DFT results

In the lab, ZnS (P63mc) shows a hole mass of 1.4 m_e (along c, top).
Q: What does revPBE+D3(BJ) give for hexagonal zinc monosulfide?
A: The harmonic mean of the directional hole effective masses is 0.438 m0.